First-principles data

orthorhombic Ag$_{7}$Cu [Cmmm] was studied in DFT (PBEsol), where its DOS within ~0.2 eV of E$_{F}$ equals 0.245 states/eV per atom.
Within r2SCAN shifted to the HSE06 gap, Ba(SCN)Cl [P21/m] is found to have a direct optical absorption onset E$_{onset}$ at 1 μm⁻¹ of 5.51 eV, a calculated absorption onset energy minus bandgap of 0.25 eV, a direct optical absorption onset E$_{onset}$ at 10 μm⁻¹ of 5.64 eV, an α at 589 nm (direct transitions only) of 0.00 per μm and an ideal solar cell efficiency for a 0.5 μm thick absorber with direct absorption only of 0.0 %.
hexagonal Sr$_{3}$RuSb$_{3}$ [P$\bar{6}$m2] was studied in r2SCAN meta-GGA, where its crystal density equals 5.38 g cm⁻³, its signed distance to the hull of all other phases (positive above) equals 299 meV/atom, its atomisation energy per atom equals 3.46 eV per atom and its DOS(E$_{F}$) equals 0.43 per eV per atom.
the alpha-PbO2-type magnesium difluoride(110) surface (outermost layer F, subsurface Mg, from the bulk band edges) was studied in HSE06 hybrid DFT, where its E$_{vac}$ − E$_{VBM}$ equals 10.85 eV.
LaNiGa3 [I-4m2] was studied in AM05 (remark: doubtful: it includes the strain energy of another functional's geometry), where its enthalpy of formation equals -0.57 eV per atom.
tetragonal SrRh$_{2}$B$_{2}$N [I4/mmm] (at 5 GPa) was studied in HSE06 hybrid DFT, where its average volume per atom equals 12.1 Å³/atom.
Free carriers (electrons) in tetragonal La$_{2}$MoO$_{6}$ [I4$_{1}$/acd] was studied in HSE06 with spin–orbit coupling, where its Seebeck coefficient (1e+18 cm⁻³ doping, 300 K) equals -658 μV K⁻¹, its Seebeck coefficient (1e+19 cm⁻³ doping, 300 K) equals -460 μV K⁻¹, its Seebeck coefficient (1e+20 cm⁻³ doping, 300 K) equals -263 μV K⁻¹ and its Seebeck coefficient (1e+21 cm⁻³ doping, 300 K) equals -75 μV K⁻¹.
Experimentally, WSeS (alloy, P63/mmc) has an optical gap of 1.77 eV (1 layer, micro-photoluminescence peak). trigonal WSeS (tungsten sulfide selenide) [P$\bar{3}$m1] was studied in HSE06 hybrid DFT, where its calculated E$_{g}$ (direct) equals 2.10 eV.
tetragonal CaPdGa$_{6}$ [P4/mmm] was studied in r2SCAN meta-GGA, where its enthalpy of formation equals -0.45 eV per atom.
Within DD-RSH-CAM, the $\mathrm{C_{O}}$ defect in orthorhombic Nb$_{2}$O$_{2}$(SO$_{4}$)$_{3}$ [Pna2$_{1}$] (site 4a at 0.21 0.47 0.04) is found to have a charge-state transition level (+1/+2) referenced to the VBM of 2.84 eV, a charge-state transition level (+1/+2) under the CBM of 4.25 eV, a charge-state transition level (0/+1) referenced to the VBM of 5.00 eV, a charge-state transition level (0/+1) under the CBM of 2.09 eV, a charge-state transition level (-1/0) referenced to the VBM of 5.68 eV and a charge-state transition level (-1/0) under the CBM of 1.40 eV.
Within rev-vdW-DF2, orthorhombic W$_{2}$HfVS$_{8}$ [Pmm2] (1 + 1 superlattice) is found to have an enthalpy of formation of -1.04 eV per atom.
A 2D form of orthorhombic NdBr$_{3}$ (neodymium tribromide) [Cmcm] (1 layer) was studied in rVV10, where its surface electron affinity χ equals 6.13 eV.
Within r2SCAN meta-GGA, cubic Ni$_{4}$SnSb$_{12}$ [Im$\bar{3}$] is found to have an elastic stiffness C11 of 142 GPa, an elastic stiffness C12 of 48.9 GPa and an elastic stiffness C44 of 25.4 GPa.
tetragonal Mg$_{4}$Sb$_{2}$O [I4/mmm] (on the lattice of Mg4Bi2O) was studied in DFT (PBEsol), where its minimum optical phonon frequency ω$_{min}$ at the Γ point (imaginary modes negative) equals 82.15 cm⁻¹.
Within r2SCAN meta-GGA, tetragonal Y$_{3}$Co$_{2}$Ga [P4/mmm] (-1.5% biaxial strain in the (001) plane) is found to have a DOS within ~0.2 eV of E$_{F}$ of 0.485 states/eV per atom, a spin polarization ratio near the Fermi energy of -3.48 %, a maximum atom-resolved spin moment of 1.433 μ_B, a strain-induced change in total energy of 4.427 meV/atom and an average in-plane stress (σ$_{xx}$ + σ$_{yy}$)/2 (tensile > 0) of -2.111 GPa.
Within r2SCAN meta-GGA, tetragonal Li$_{6}$MoN$_{4}$ [P4$_{2}$/nmc] (at 300 K) is found to have a lattice contribution to the thermal conductivity of 9.9 W/(m K), a lattice thermal conductivity without isotope scattering of 10 W/(m K), a κ$_{lat}$ (grain size 100 nm) of 6.3 W/(m K), a thermal diffusivity α (lattice only) of 3.4 mm²/s, a C$_{V}$ of 2.94 MJ/(m³ K) and an anharmonic phonon line width in % of frequency (heat-capacity-weighted average) of 1.5.